Calculated properties

| compound | symmetry | method | remark | Pugh's ratio B/G | compressional wave velocity [km s⁻¹] | vt [km s⁻¹] | mean sound speed [km s⁻¹] | ΘD [K] | κ_min [W/(m·K)] | lab value |
|---|---|---|---|---|---|---|---|---|---|---|
| Hf-Co-Rh compound Hf4Co3Rh | R-3m, #166 | r2SCAN | metallic, and in good metals electrons carry most of the heat | 2.04 | 4.59 | 2.50 | 2.79 | 327 | 0.83 | - |
| Hg2Ni2OF6 | Fd-3m | r2SCAN+U | - | 3.51 | 4.59 | 2.09 | 2.35 | 300 | 0.90 | - |
| Sc-Co-Ga compound Sc4CoGa12 | Im-3m, #229 | r2SCAN | metallic, and in good metals electrons carry most of the heat | 1.67 | 5.20 | 3.00 | 3.33 | 390 | 0.96 | - |
| clinoenstatite (MgSiO3) | - | r2SCAN | - | 1.48 | 8.30 | 4.95 | 5.48 | 747 | 2.1 | MgSiO3 (Pbca): mean speed of sound 5.376 km/s (measured elastic constants), Debye temperature 732 K (single crystal, from elastic constants, mean sound speed from measured single-crystal elastic constants); MgSiO3 (bridgmanite, Pnma): transverse speed of sound 6.69 km/s; MgSiO3 (perovskite, Pnma): longitudinal speed of sound 10.94 km/s (298 K) |